Computed values

rhombohedral BiSb₃Te₆ in R3̄m, rhombohedral by HSE06 → calculated direct gap Eg^dir 0.57 eV, calculated Eg (with SOC) 0.06 eV [expt.: BiSb3Te6 (alloy, R-3m): band gap 0.17 eV (FTIR absorption edge)]
rhombohedral NiCo₂RhO₆ in R3, rhombohedral by HSE06 → calculated direct gap Eg^dir 0.37 eV
monoclinic Hf₂TiO₆ in C2/c, monoclinic by r2SCAN → calculated direct gap Eg^dir 3.55 eV
orthorhombic Li₄Ra₃P₄ in Immm, orthorhombic by HSE06 → calculated direct gap Eg^dir 1.05 eV, calculated Eg (with SOC) 1.04 eV, calculated Eg^dir (with SOC) 1.04 eV